Calculated properties

Calculations on SrCd [Pm-3m] with DFT (r2SCAN) yield a density of 5.04 g/cm³, an energy above competing phases of -30 meV/atom, a cohesive energy of 1.78 eV/atom and a states at Fermi level of 0.68 per eV per atom.
With PET-OMAD-S+D3(BJ) (machine-learned potential), we obtain for YSc2GaN4 [Cmmm] (remark: without LO-TO splitting) a top optical phonon of 645 cm⁻¹.
Calculations on TiFeRu4Sn2 [I41/amd] with r2SCAN+rVV10 yield a density of 10.39 g/cm³, an energy above competing phases of 5 meV/atom, a cohesive energy of 5.84 eV/atom and a states at Fermi level of 0.23 per eV per atom.
With DFT (LDA), we obtain for PbZnSe2 [P-4m2] (remark: without LO-TO splitting) a top optical phonon of 194 cm⁻¹.
With r2SCAN+D4, we obtain for YTeCl [Pmmn] (remark: without LO-TO splitting) a top optical phonon of 242 cm⁻¹.
Calculations on Li2MgGa [Fm-3m] with DFT (PBE) yield a net moment of 0.00 μB per atom.
With PET-OMat-S (machine-learned potential), we obtain for CaGe [Cmcm] a volume of 25.1 Å³ per atom.
With MACE-MPA-0 (machine-learned potential), we obtain for rutile RuO2 (+1% biaxial strain parallel to (001)) an energy relative to the unstrained cell of 1.522 meV/atom and a mean in-plane stress, positive in tension of 2.220 GPa.
Calculations on B3 AlSb with PBEsol on HSE06 bands + SOC yield an electron mobility at 300 K (mean over directions) of 345.4 cm²/(V s) and a hole mobility at 300 K (mean over directions) of 468.1 cm²/(V s). When AlSb (F-43m) is measured, the electron mobility is 200 cm²/(V s) (295 K, Hall mobility) and the hole mobility is 0.042 m²/(V s) (300 K, pure).
With DFT (r2SCAN), we obtain for LaPt2In [P63/mmc] a density of 12.13 g/cm³, an energy above competing phases of 5 meV/atom, a cohesive energy of 5.45 eV/atom and a states at Fermi level of 0.49 per eV per atom.
With DFT (r2SCAN), we obtain for Ti(TeO3)2 [P21] a density of 5.03 g/cm³, an energy above competing phases of 19 meV/atom and a cohesive energy of 4.73 eV/atom.
Calculations on HfSnS4 [P-3m1] with optB88-vdW yield a volume of 23.0 Å³ per atom.
With DFT (PBEsol), we obtain for BaHg2Tl2 [P4/nmm] (wavelength: 532, thickness: 10) a chroma C* of 1, a share of sunlight that a flat surface absorbs of 38 %, a share of daylight that a film 10 nm thick passes of 23 % and a width of the hyperbolic range of photon energy of 0.00 eV.
Calculations on RbKSn4 [Cm] with DFT (r2SCAN) yield a width of the hyperbolic range of photon energy of 0.00 eV, a chroma C* of 3, a lightness L* of 72, a redness a* of 1, a yellowness b* of -3 and a share of sunlight that a flat surface absorbs of 56 %.
With DFT (r2SCAN), we obtain for Ba2ZnTeO6 [R-3m] a net moment of 0.00 μB per atom.
Calculations on zinc-blende ZnSe (at a pressure of 2 GPa) with r2SCAN+D3(BJ) yield a volume of 21.8 Å³ per atom. Experimentally, ZnSe (F-43m) at ambient pressure has a volume of 22.76 Å³/atom (diffraction).
With r2SCAN+U, we obtain for Cs2CeHgI6 [Fm-3m] a volume of 50.2 Å³ per atom.
With DFT (PBEsol), we obtain for SrPb [Cmcm] (remark: without LO-TO splitting) a top optical phonon of 118 cm⁻¹.
With r2SCAN+rVV10, we obtain for Hf2Zr3Pt3B [P63/mcm] a volume of 17.7 Å³ per atom.
With DFT (r2SCAN), we obtain for Na8AuSc7O16 [C2/m] a density of 4.16 g/cm³ and an energy above competing phases of 38 meV/atom.
Calculations on Ni6SbTe2 [I4mm] with anisotropic Eliashberg theory in PBEsol yield a superconducting temperature by anisotropic Eliashberg theory of 0.0 K.
Calculations on LaNi2Ge2 [I4/mmm] with MS2 yield a density of states within about 0.2 eV of the Fermi level of 0.750 states/eV per atom.
With DFT (PBE), we obtain for the (001) face of monoclinic ZrO2 [P21/c] (10.6 Å slab) a surface energy of 1.20 J/m². Experiment gives ZrO2 (monoclinic, P21/c) a mean surface energy of 2.9 J/m² (surface enthalpy, hydrated surface, averaged over facets, calorimetry on nanoparticles).
With PET-OMAD-S (machine-learned potential), we obtain for GaBAs2 [R3m] (remark: without LO-TO splitting) a top optical phonon of 626 cm⁻¹.
With DFT (r2SCAN), we obtain for Li2NpN2 [P-3m1] a density of 7.93 g/cm³ and a cohesive energy of 4.52 eV/atom.
Calculations on Fe3As [Pm-3m] (double counting: fixed, kelvin: 600) with PBEsol+DMFT at 600 K with a fixed double counting yield a magnetic ions' share of the states at the poorer edge of the gap by DMFT, taken as 0 if there is no gap or a wide band sets it of 0.0 %.
With LAK, we obtain for a two-dimensional crystal of WSeTe (bilayer, 180° twist, Se above a hollow site) a computed smallest direct gap of 0.934 eV.
Calculations on Rb2Zn5O6 [P-4m2] with r2SCAN+rVV10 yield an energy of formation of -1.51 eV per atom.
With PET-OMAD-S (machine-learned potential), we obtain for Mg2Cd [Cmcm] a volume of 20.9 Å³ per atom.
With DFT (r2SCAN), we obtain for TlAgHgTe2 [Pnma] a net moment of 0.00 μB per atom.
Calculations on Rb2AuBi [Cmcm] with hybrid DFT (HSE06) yield a computed least direct gap of 1.49 eV.
Calculations on L12 Pt3Pb with DFT (r2SCAN) yield a net moment of 0.00 μB per atom.